Pt₆InSb (space group P4/mmm) was studied in r2SCAN meta-GGA, where its E_above_hull equals 34 meV per atom, its cohesion energy equals 5.21 eV atom⁻¹, its Fermi-level density of states equals 0.35 per eV per atom, its Sommerfeld constant without mass enhancement equals 6.56 mJ/(mol K²), its ρ equals 17.85 g/cm^3 and its formation energy E_f calculated with spin–orbit coupling (SOC) equals -0.290 eV atom⁻¹. Co₂IrSi₂ (space group P3m1) was studied in PBEsol+DMFT, where its γ equals 15.070 mJ/(mol K²). Within PBEsol+DMFT, W₅MoN₆ (space group P3m1) ((0001) in-plane biaxial strain of +1%) is found to have a γ of 20.57 mJ/(mol K²). Sr₂PtGe₃ (space group Fmmm) was studied in r2SCAN meta-GGA, where its E_above_hull equals 0.0 meV per atom, its cohesion energy equals 4.31 eV atom⁻¹, its Fermi-level density of states equals 0.33 per eV per atom, its Sommerfeld constant without mass enhancement equals 4.68 mJ/(mol K²), its ρ equals 6.64 g/cm^3 and its formation energy E_f calculated with spin–orbit coupling (SOC) equals -0.817 eV atom⁻¹. HfZr2Pt (space group Imm2) was studied in r2SCAN meta-GGA, where its E_above_hull equals 125 meV per atom, its cohesion energy equals 6.37 eV atom⁻¹, its Fermi-level density of states equals 1.01 per eV per atom, its Sommerfeld constant without mass enhancement equals 9.52 mJ/(mol K²), its ρ equals 11.46 g/cm^3 and its formation energy E_f calculated with spin–orbit coupling (SOC) equals -0.510 eV atom⁻¹. Within PBEsol+DMFT, V₆CN₅ (space group Amm2) is found to have a γ of 6.78 mJ/(mol K²). Within PBEsol+DMFT, BaPd₂Pt₂Ag (space group Imm2) is found to have a γ of 5.814 mJ/(mol K²). Within r2SCAN meta-GGA, Zr₂Cu₂Al (space group Cmmm) is found to have an E_above_hull of 33 meV per atom, a cohesion energy of 4.87 eV atom⁻¹, a Fermi-level density of states of 0.71 per eV per atom, a Sommerfeld constant without mass enhancement of 8.35 mJ/(mol K²) and a ρ of 6.63 g/cm^3. C49 HfSi₂ (space group Cmcm) was studied in r2SCAN, harmonic, where its vibrational contribution to the entropy at 298 K using the r²SCAN functional equals 74.7 J/(mol K), its ω_max(Γ) (r2SCAN, no LO-TO splitting) equals 455 cm⁻¹, its most negative vibrational frequency with the r2SCAN meta-GGA (0 if all frequencies are real) equals 0 cm⁻¹, its frequency of the lowest-lying optic mode at the Brillouin-zone centre (r²SCAN, imaginary taken as negative) equals 112 cm⁻¹, its r²SCAN mean phonon frequency equals 246 cm⁻¹ and its r2SCAN zero-point vibrational energy equals 45.8 meV per atom. Fe₂NiB (space group Pnma) was studied in PBEsol+DMFT, where its γ equals 39.160 mJ/(mol K²). Within r2SCAN meta-GGA, Pd₃S₂ (space group R32) is found to have a constant-volume heat capacity (Cv, 50 K) of 34.0 J/(mol K), a constant-volume heat capacity (Cv, 100 K) of 75.0 J/(mol K), a constant-volume heat capacity (Cv, 200 K) of 107.0 J/(mol K), a constant-volume heat capacity (Cv, 298 K) of 116.0 J/(mol K), a constant-volume heat capacity (Cv, 600 K) of 122.5 J/(mol K) and a constant-volume heat capacity (Cv, 1000 K) of 124.0 J/(mol K). Ni4N3 (space group I4/mmm) was studied in PBEsol+DMFT, where its γ equals 14.287 mJ/(mol K²). Within PET-MAD corrected by r2SCAN, by thermodynamic integration, Y2Te3 (space group Fddd) is found to have a DFT-corrected MLIP melting temperature of 1785 K, a heat of fusion by a potential corrected by DFT of 109.5 kJ/mol and a relative volume change upon melting from a DFT-corrected interatomic potential of 2.6 %. In the lab, it shows a melting point of 1525 °C. Within PBEsol+DMFT, NiAs-type TiS is found to have a γ of 4.752 mJ/(mol K²). Ba₂SrPt₂ (space group C2/m) was studied in r2SCAN meta-GGA, where its E_above_hull equals 59 meV per atom, its cohesion energy equals 4.18 eV atom⁻¹, its Fermi-level density of states equals 0.41 per eV per atom, its Sommerfeld constant without mass enhancement equals 4.80 mJ/(mol K²), its ρ equals 7.22 g/cm^3 and its formation energy E_f calculated with spin–orbit coupling (SOC) equals -0.685 eV atom⁻¹. Within r2SCAN meta-GGA, LiPtF₆ (space group R3̄) is found to have an E_above_hull of 0.0 meV per atom, a cohesion energy of 3.45 eV atom⁻¹, a Fermi-level density of states of 0.54 per eV per atom, a Sommerfeld constant without mass enhancement of 10.16 mJ/(mol K²), a ρ of 5.46 g/cm^3 and a formation energy E_f calculated with spin–orbit coupling (SOC) of -1.924 eV atom⁻¹. Ta₅N₆ (space group P6₃/mcm) was studied in r2SCAN meta-GGA, where its vibrational contribution to the entropy at 50 K equals 15 J/(mol K), its vibrational contribution to the entropy at 100 K equals 58 J/(mol K), its vibrational contribution to the entropy at 200 K equals 142 J/(mol K), its vibrational contribution to the entropy at 298 K equals 213 J/(mol K), its vibrational contribution to the entropy at 600 K equals 375 J/(mol K) and its vibrational contribution to the entropy at 1000 K equals 507 J/(mol K). Tl6SCl4 (space group P4/mnc) was studied in r2SCAN+rVV10, where its constant-volume heat capacity (Cv, 50 K) equals 180 J/(mol K), its constant-volume heat capacity (Cv, 100 K) equals 239 J/(mol K), its constant-volume heat capacity (Cv, 200 K) equals 264 J/(mol K), its constant-volume heat capacity (Cv, 298 K) equals 270 J/(mol K), its constant-volume heat capacity (Cv, 600 K) equals 273 J/(mol K) and its constant-volume heat capacity (Cv, 1000 K) equals 274 J/(mol K). quartz (SiO₂) (space group P3₂21) was studied in DFT (PBEsol), where its α⊥c(300 K) equals 15.38 10⁻⁶/K, its Grüneisen parameter at 300 K equals 0.663, its Cp(300 K) equals 45.60 J/(mol K) and its standard entropy at 298.15 K equals 44.10 J/(mol K). Experiment gives it a linear thermal expansion coefficient of 14.6 10⁻⁶/K (quartz, in the basal plane, 273 to 373 K), a Grüneisen parameter of 0.667 (quartz), a heat capacity of 44.1 J/(mol K) (quartz, single crystal, at 273 or 293 K) and a standard entropy of 41.84 J/(mol K) (alpha, 298 K). SnSbF5 (space group Cc) was studied in r2SCAN meta-GGA, where its constant-volume heat capacity (Cv, 50 K) equals 51.1 J/(mol K), its constant-volume heat capacity (Cv, 100 K) equals 96.6 J/(mol K), its constant-volume heat capacity (Cv, 200 K) equals 140.0 J/(mol K), its constant-volume heat capacity (Cv, 298 K) equals 156.1 J/(mol K), its constant-volume heat capacity (Cv, 600 K) equals 169.4 J/(mol K) and its constant-volume heat capacity (Cv, 1000 K) equals 172.9 J/(mol K). Within r2SCAN meta-GGA, Ta₂WGe₆ (space group C222) is found to have an E_above_hull of 90 meV per atom, a cohesion energy of 5.30 eV atom⁻¹, a Fermi-level density of states of 0.25 per eV per atom, a Sommerfeld constant without mass enhancement of 5.40 mJ/(mol K²), a ρ of 11.53 g/cm^3 and a formation energy E_f calculated with spin–orbit coupling (SOC) of -0.050 eV atom⁻¹. Within PBEsol+DMFT at 600 K with a fixed double counting, paramagnetic, CuRh2Se4 (space group Fd-3m) is found to have a DMFT-calculated electronic gap of the paramagnet of 0.0 eV, a mass renormalisation factor within DMFT of 1.00, a DMFT Sommerfeld coefficient Cel/T per formula unit of 13.1 mJ/(mol K²), a largest unscreened (instantaneous) local moment along one axis within DMFT of 1.19 μB and a largest screened local moment along one axis from paramagnetic DMFT of 0.10 μB. Experimentally, it has a band gap of 0 eV (a metal, no gap) and a Sommerfeld coefficient of 21.07 mJ/(mol K²) (at up to 6 K, from the heat capacity, on a polycrystal). Within r2SCAN meta-GGA, YMg₅ (space group P6̄2m) is found to have an E_above_hull of 49 meV per atom, a cohesion energy of 2.13 eV atom⁻¹, a Fermi-level density of states of 0.50 per eV per atom, a Sommerfeld constant without mass enhancement of 7.08 mJ/(mol K²) and a ρ of 2.38 g/cm^3. Within PBEsol+DMFT, TiWN₂ (space group I4₁/amd) is found to have a γ of 5.164 mJ/(mol K²).